Q: What does r²SCAN+rVV10 give for CsNb2CSe2 (space group P4/mmm)?
A: The formation energy is -0.7 eV per atom.

Task: estimate the r2SCAN result for hexagonal Ba3FeC3N3 (space group P6_3/m, hexagonal).
Answer: atomic volume 21 Å3/atom

Q: What does r²SCAN+rVV10 give for orthorhombic TlCsC4 (space group Immm, orthorhombic)?
A: The atomic volume is 22 Å3/atom.

Q: What does EAM (force field) give for monoclinic Ni5Fe3 (space group Pm, monoclinic)?
A: The Hill-averaged shear modulus G_H is 59.66 GPa, the isotropic Young's modulus in the Voigt–Reuss–Hill (VRH) scheme is 158.1 GPa, the Poisson's ratio (Voigt–Reuss–Hill average) is 0.325, the speed of sound (longitudinal, polycrystalline) is 5.176 km s⁻¹, the transverse sound velocity v_t of the polycrystalline aggregate is 2.638 km s⁻¹ and the Debye temperature from elastic constants is 393.8 K.

Task: estimate the PBEsol result for monoclinic Sb4Se3Te3 (space group C2/m, monoclinic).
Answer: atomic volume 29 Å3/atom

Task: estimate the HSE06 result for LaWN3 (space group Pna21).
Answer: calculated VBM–CBM gap 1.4 eV
Experimentally, LaWN3 (R3c) has a band gap of 1.2 eV (powder).

Task: estimate the r2SCAN result for LiCaGe (space group Pnma).
Answer: v_F (rms) 3.45 10⁵ m/s and largest plasma frequency divided by the smallest 1.82

Q: What does VASP (PBEsol) give for diamond (C) synthesized at 1700 °C with beryllium doping at a level of 10^18.45 cm⁻³?
A: The dopant supersaturation is 2.92 eV.

Q: What does r2SCAN give for rhombohedral LiF (space group R3m, rhombohedral)?
A: The maximum electromechanical coupling coefficient k_t² is 21.7 %, the largest d_33 over all crystal orientations is 24.8 pC/N, the largest e_33 over all crystal orientations is 0.92 C/m2, the largest transverse piezoelectric stress coefficient e31,f of a film clamped in plane is 0.93 C/m2, the maximum piezoelectric voltage constant g_33 is 344.9 mV m/N and the largest ratio of the squared effective piezoelectric coefficient e31,f to the absolute permittivity is 16.7 GPa.

Q: What does r2SCAN give for SrMgGa (space group P4/nmm)?
A: The atomic volume is 28 Å3/atom.

Task: estimate the PBEsol result for scheelite-type BaMoO4 (space group I41/a) (at 3 GPa).
Answer: unit-cell edge length a 5.513 Å, unit-cell edge length c 12.36 Å, D_calc 5.258 g/cc, mean nearest-neighbour distance 1.921 Å, d_min(Mo–first shell) 1.772 Å and first-shell Mo bond distance (max.) 1.772 Å
Experimentally, BaMoO4 (I41/a) at ambient pressure has a density of 4.975 g/cm³ (298 K). Experimentally, BaMoO4 (tetragonal, I41/a) at ambient pressure has a = 5.58, c = 12.82 Å.

Task: estimate the anisotropic Eliashberg theory in PBEsol result for B2 PdCa.
Answer: anisotropic Eliashberg T_c 0.0 K